First-principles data

## Au<sub>4</sub>V (Fmmm)
DFT (r2SCAN) results
calculated bandgap energy: 0.00 eV

## ZrS3 (P21/m), -1.5% uniaxial strain along [001]
rev-vdW-DF2 results
calculated bandgap energy: 1.09 eV
lab value: unstrained ZrS3 (P21/m): optical gap = 2.0 eV (rounded literature value)

## CaCrO<sub>12</sub>P<sub>4</sub> (C2/c)
hybrid DFT (HSE06) results
calculated bandgap energy: 4.03 eV

## Ga<sub>2</sub>O<sub>5</sub>Zn<sub>2</sub> (R3m), under biaxial strain of +1.5% in the (10-10) plane
DD-r2SCANH+SOC results
calculated bandgap energy: 3.86 eV

## Cs3KNp2Te6 (C2/m)
hybrid DFT (HSE06) results
calculated bandgap energy: 1.67 eV

## Ca3(PO4)2 (R-3m)
an optimally tuned hybrid results
calculated bandgap energy: 9.13 eV

## O<sub>2</sub>Rb<sub>2</sub>S<sub>2</sub>U (C2/m)
hybrid DFT (HSE06) results
calculated bandgap energy: 2.71 eV

## Cu3CdCl8 (C2/m)
hybrid DFT (HSE06) results
calculated bandgap energy: 2.26 eV